We ran r2SCAN on CaGe2O5 in P-1 and found that its average Bader charge of Ca is 1.63 e, its average Bader charge of Ge is 2.52 e and its average Bader charge of O is -1.34 e.
When KCr(C2O4)2·2H2O in C2/m is calculated with r2SCAN+U, the formation energy per atom is -1.46 eV/atom.
When MgO3S in R-3 is calculated with a hybrid's calculation of manganese's light (HSE06 ΔSCF on r2SCAN+U's structure, scaled to measurement), the Mn²⁺ emission energy is 1.9 eV.
We ran r2SCAN+rVV10 with HSE06 band edges on the point defect Mg_In in C3H3InO6 in P63 (remark: further charges may be stable) and found that its zero-phonon line energy E_ZPL for capture of an electron by the defect with charge 0 is 4.63 eV, its relaxation energy for electron capture in charge state 0 is 1.57 eV, its mean phonon energy ħω for electron capture at q = 0 is 84 meV, its classical NMP barrier (e⁻ capture, initial charge state 0) is 1.48 eV, its emission maximum assuming radiative electron capture by a center of charge 0 is 3.05 eV and its 300 K emission peak width (FWHM) for capture of a CBM electron by the 0 charge state is 0.89 eV.
When amorphous Zn44Si30W20In6 oxide is calculated with r2SCAN (remark: a learned potential made the glass), the static dielectric constant is 9.65.
When Ag11La3 in Immm is calculated with r2SCAN+rVV10, the magnetic moment per atom is 0.00 μ_B/atom.
When AlMn2Pb in P4/mmm (on the lattice of Mn2GaAl) is calculated with HSE06, the calculated band-gap energy is 0.00 eV.
We ran HSE06 with spin–orbit coupling on PdTeI2 in P-1 and found that its intrinsic Seebeck coefficient along the direction of highest electrical conductivity at 300 K is -469 μV/K, its intrinsic Seebeck coefficient along the direction of highest electrical conductivity at 600 K is -257 μV/K and its intrinsic Seebeck coefficient along the direction of highest electrical conductivity at 900 K is -187 μV/K.